| formula | symmetry | case | theory | remark | top optical phonon [cm⁻¹] | experiment |
|---|---|---|---|---|---|---|
| TaW$_{2}$Mo | Pm, No. 6 | - | PET-OMAD-S (machine-learned potential) | without LO-TO splitting | 229 | - |
| Al$_{3}$AsSb$_{2}$ | I$\bar{4}$m2, No. 119 | - | PET-OMat-S+D3(BJ) (machine-learned potential) | without LO-TO splitting | 358 | - |
| Y$_{2}$NiN$_{2}$ | I4/mmm, No. 139 | - | MACE-MPA-0 (machine-learned potential) | without LO-TO splitting | 511 | - |
| BaLa2Ir | R3m | - | vdW-DF-cx | without LO-TO splitting | 145 | - |
| Cs4B9S9 | P-1 | - | r²SCAN | without LO-TO splitting | 1013 | - |
| LaFeF6 | Fm-3m | +1.6% biaxial strain in the (110) plane, other dimensions held | CAM-B3LYP | without LO-TO splitting | 587 | - |
| Rb2ThAu2S4 | C2/m | - | r²SCAN | without LO-TO splitting | 284 | - |
| ScPtPdCu | Pmmm, No. 47 | - | GGA-PBEsol | without LO-TO splitting | 243 | - |
| manganomanganic oxide | I4$_{1}$/amd, No. 141 | - | revTPSS | without LO-TO splitting | 602 | highest zone-centre phonon 660 cm⁻¹ (tetragonal spinel, single crystal, 300 K, Raman scattering) |
| AgCuTl$_{2}$Te$_{4}$ | I$\bar{4}$, No. 82 | - | r²SCAN | without LO-TO splitting | 160 | - |
| Ga$_{3}$Al$_{2}$N$_{2}$As$_{3}$ | I$\bar{4}$m2, No. 119 | - | r²SCAN | without LO-TO splitting | 529 | - |
| BaAu$_{3}$Si | I4mm, No. 107 | - | SevenNet-l3i5 (machine-learned potential) | without LO-TO splitting | 277 | - |